DFT results

Pd6As (space group P4/mmm) was studied in DFT-r2SCAN, where its stiffness coefficient c11 equals 216 GPa, its stiffness coefficient c12 equals 150 GPa, its stiffness coefficient c13 equals 141 GPa, its stiffness coefficient c33 equals 222 GPa, its stiffness coefficient c44 equals 58.2 GPa and its stiffness coefficient c66 equals 73.3 GPa. Np1 O8 Se2 Sr1 (space group P-1) was studied in DFT-r2SCAN, where its absolute local spin moment on Np including SOC equals 0.73 μ_B. Within DFT-r2SCAN, Au1 Ca1 O2 (space group C2/m) is found to have an electron polaron coupling constant α of 1.18, a conduction-band polaron binding energy of 48 meV, an electron polaron mass of 0.53 m0, a hole Fröhlich parameter αh of 1.57, a binding energy E_pol of a hole polaron of 63 meV and a hole-polaron mass m_pol of 1.0 m0. Within r2SCAN+rVV10, C12H18 (space group P-1) is found to have a mean atomic volume of 8 Å³ per atom. Experimentally, it has a volume of 8.02 Å³/atom (125 K, diffraction). Within r2SCAN+rVV10 shifted to the HSE06 gap, Au1 Cl5 Fr2 (space group I4mm) is found to have a n(E ⊥ c) at 589 nm of 3.86 and a c-axis refractive index at 589 nm of 2.76. Within DFT-r2SCAN, Ba1 F1 P1 (space group Cmcm) is found to have a bare intraband plasma frequency ħω_p of 3.26 eV, a lowest unscreened intraband plasma energy over electric-field directions of 0.07 eV, a lowest plasmon frequency of 2.48 eV, a width of the transparent window on the high-energy side of the plasmon of 0.40 eV and a solar-weighted absorptance of an optically thick sample of 64 %. Cu1 Dy3 S7 Si1 (space group P63) was studied in DFT-r2SCAN (remark: 4f levels left out), where its ΔE_hull equals 0.0 meV atom⁻¹ and its volumetric mass density equals 5.57 g/cm³. When it is measured, the density is 5.591 g/cm³ (hexagonal, calculated from X-ray cell). ZrAgPdAl (space group F-43m) was studied in DFT-PBEsol, where its bulk modulus B equals 147 GPa. Ag2 Ba1 S4 Sn1 (space group I222) was studied in DFT-r2SCAN (remark: signs depend on the cell's orientation), where its Pockels tensor component r41 equals 5.21 pm/V, its Pockels tensor component r52 equals 4.34 pm/V and its Pockels tensor component r63 equals 2.60 pm/V. A neutral Mg vacancy (site 4 of 4) in Mg9In2Sn (space group P4/mmm) (24-atom cell, from the pure elements) was studied in DFT (LDA), where its formation energy equals 0.8 eV. Pm-3m Ba3SnO(110) on P63/mmc MoS2(0001) was studied in r2SCAN+rVV10 with HSE06 band edges (remark: this method failed a lab check: a barrier's change between two metals on one substrate), where its Ec − EF at the interface equals 0.35 eV and its EF − Ev at the interface equals 1.10 eV. Ba1 Ge1 Ir1 Sn2 (space group I4mm) was studied in DFT-r2SCAN, where its real part of the dielectric function at 633 nm equals -0.95 and its imaginary part of the dielectric function at 633 nm equals 17. Sc2NiOs3 (space group R-3m) was studied in DFT-HSE06, where its computed Eg equals 0.0 eV. SrLa2Te4 (space group I-42d) (at 300 K) was studied in r2SCAN+rVV10, where its force from third-order IFCs as % of that from second-order IFCs at classical thermal displacements equals 17, its percentage contribution of four-phonon processes to the scattering of heat-carrying phonons equals 8 and its percent of lattice heat conduction due to interband phonon tunneling equals 14. Ca1 O2 (210) (space group Pna21) (O-terminated, with Ca beneath, from the bulk band edges) was studied in DFT-r2SCAN, where its surface electron affinity equals 0.5 eV. An oxygen-site vacancy in Mo2 O9 Sb1 Y1 (space group C2/c) (site 8f at 0.08 0.01 0.9, in the growth that favours it most) was studied in r2SCAN with HSE06 band edges, where its defect formation energy ΔHD,q (q = +2, EF = EV) equals -3.08 eV, its defect formation energy ΔHD,q (q = +1, EF = EV) equals -0.77 eV, its defect formation energy ΔHD,q (q = 0, EF = EV) equals 2.76 eV, its defect formation energy ΔHD,q (q = -1, EF = EV) equals 6.46 eV and its defect formation energy ΔHD,q (q = -2, EF = EV) equals 11.63 eV. Within DFT-r2SCAN, Ge3 S1 Sc5 (space group P63/mcm) is found to have an energy of the highest-frequency phonon mode of 51 meV. Within DFT-PBEsol, Pb3MoO6 (space group C2/m) (-2% biaxial strain in the (001) plane) is found to have a computed Eg of 0.9 eV. C1 Hf1 Te1 Zr1 (space group P-6m2) was studied in DFT-r2SCAN, where its closest Hf–C contact distance equals 2.32 Å, its closest Zr–C contact distance equals 2.38 Å, its closest Hf–Te contact distance equals 2.95 Å and its closest Zr–Te contact distance equals 2.97 Å. Al6 La1 Pd1 (space group P4/mmm) was studied in DFT-r2SCAN, where its σ_abs/V for a small spherical nanoparticle in water at λ = 400–700 nm equals 12 μm²/μm³ and its σ_abs/V for a small spherical nanoparticle in water at λ = 700–1350 nm equals 4.6 μm²/μm³. CaGdCuTeSe2 (space group Cmcm) was studied in r2SCAN+rVV10, where its splitting between the top valence band and the next same-spin band equals 0.13 eV. Au1 Br3 K4 (space group Cmmm) was studied in r2SCAN+rVV10, where its hole effective mass along [001] equals 0.97 m0, its effective mass of holes in the b direction equals 11 m0 and its a-axis hole mass mh,a equals 22 m0. Within DFT-r2SCAN, Ga1 Ni4 Zr1 (space group F-43m) is found to have an average Bader volume per Zr atom of 12.8 Å³, an average Bader volume per Ni atom of 12.3 Å³ and an average Bader volume per Ga atom of 14.2 Å³. Co2 Pt1 Se4 (space group Fd-3m) was studied in DFT-r2SCAN, where its real part of the dielectric function at 633 nm equals 4.2 and its imaginary part of the dielectric function at 633 nm equals 19.